| formula | unit cell volume [Å³], measured |
|---|---|
| CuFeO2 (delafossite, R-3m, hexagonal axes, 12 atoms per cell) | 137.3 |
| Tb2O3 (D5_3 (bixbyite type), Ia-3, 80 atoms per cell, diffraction) | 1232 |
| Sr3Ti2O7 (I4/mmm, Z = 2, powder, X-ray diffraction) | 310.2 |
| K2AlF5 (P4/mmm, Z = 1, diffraction) | 131.6 |
| ScAuSn (MgAgAs type, F-43m, Z = 4) | 264.5 |
| NaNO3 (calcite type, R-3c, hexagonal axes, 30 atoms per cell, single crystal, Laue X-ray diffraction) | 374.2 |
| Cs3IrN6O12 (Fm-3m, Z = 4, diffraction) | 1394 |
| Yb6Fe23 (Fm-3m, Z = 4, diffraction) | 1706 |